[PET-OMAD-S (machine-learned potential)] rhombohedral Ca2Pt3Rh (R-3m) (remark: without LO-TO splitting): highest phonon wavenumber at q = 0 (without LO–TO splitting) = 243 cm^-1
[DFT-r2SCAN] trigonal TlMnTeO6 (P312): EFG Vzz (Tl) = -8.04 ×10²¹ V/m², asymmetry parameter η of the Tl EFG tensor = 0.02, EFG Vzz (Mn) = 1.09 ×10²¹ V/m², asymmetry parameter η of the Mn EFG tensor = 0.01, magnitude of CQ(Mn) = 8.73 MHz, frequency of the uppermost Mn NQR line = 2.62 MHz
[DFT-r2SCAN] hexagonal Zr4SiC2S (P-6m2): interband imaginary permittivity ε″ at 3 eV = 11, interband imaginary permittivity ε″ at 5 eV = 8.1
[DFT-r2SCAN] Fe5GaAl4 (P4/mmm): D_calc = 5.93 g/cc, energy above the convex hull of competing phases = 2 meV/atom, atomisation energy per atom = 4.28 eV atom⁻¹, N(EF) = 0.21 per eV per atom
[r2SCAN+rVV10] monoclinic Ac4AuI5 (C2/m): resistivity–mean free path product along the worst axis = 249 ×10⁻¹⁶ Ω m²
[r2SCAN+rVV10] monoclinic Ra4IrI4 (C2/m): mean atomic volume = 47.2 Å³/atom
[DFT-PBEsol] tetragonal NbCu3 (I4/mmm), using the NbPd3 cell parameters: electronic DOS in a window of about ±0.2 eV centered on the Fermi energy = 0.944 states/eV per atom, mean Fermi velocity ⟨vF⟩ = 2.689 10⁵ m/s
[r2SCAN+rVV10 shifted to the HSE06 gap] SrHI (P4/nmm): real part of the refractive index at 589 nm with the electric field perpendicular to c = 2.08, real part of the refractive index for E ∥ c at 589 nm = 2.09
[DFT-HSE06] a-LaSiO (atomic ratio La:Si:O = 18.2:18.2:63.6), P incorporated on the Si site (P_Si), mean value for the sites sampled (remark: this method failed its lab check; a learned potential made the glass; only 2 of 6 sites gave a value): effective Hubbard correlation energy U of the defect in the 0 charge state = -2.22 eV
[r2SCAN+U] orthorhombic PbCdMn2F8 (Cmmm): electron band mass = 0.80 m_0
[MACE-MPA-0 (machine-learned potential)] Zn3Al3Si2TaO14 (P321): formation energy per atom = -2.56 eV atom⁻¹
[r2SCAN+rVV10 shifted to the HSE06 gap] tetragonal Tl5Se2I (I4/mcm): computed absorption onset energy minus bandgap = 0.15 eV, direct absorption edge (α = 10 μm⁻¹) = 1.91 eV, linear absorption coefficient (direct transitions, 589 nm) = 15 per μm, ideal PCE at 0.5 μm absorber thickness (direct transitions only) = 27.0 %
[DFT-r2SCAN] orthorhombic SrYCuS3 (Pnma): vibrational contribution to the free energy at 50 K = 33 meV/atom, vibrational contribution to the free energy at 100 K = 30 meV/atom, vibrational contribution to the free energy at 200 K = 12 meV/atom, vibrational contribution to the free energy at 298 K = -17 meV/atom, vibrational contribution to the free energy at 600 K = -146 meV/atom, vibrational contribution to the free energy at 1000 K = -377 meV/atom
[r2SCAN+rVV10] Immm Nb3B4(001) on Fm-3m K2PdCl6(110): shortest interatomic distance across the interface = 2.52 Å, interface dipole (ID) = -2.42 eV
[optB88-vdW] fluorite CdF2: computed direct band gap = 3.458 eV [lab value: smallest direct gap = 8.7 eV]
[r2SCAN+rVV10 with HSE06 band edges] SrBi2O4 (C2/m), O vacancy, site 4i at 0.33 0 0.58 (remark: further charges may be stable): (2+/+) thermodynamic transition level above the valence band edge = 2.24 eV, (2+/+) thermodynamic transition level below the conduction band edge = 1.49 eV, (+/0) thermodynamic transition level above the valence band edge = 2.25 eV, (+/0) thermodynamic transition level below the conduction band edge = 1.48 eV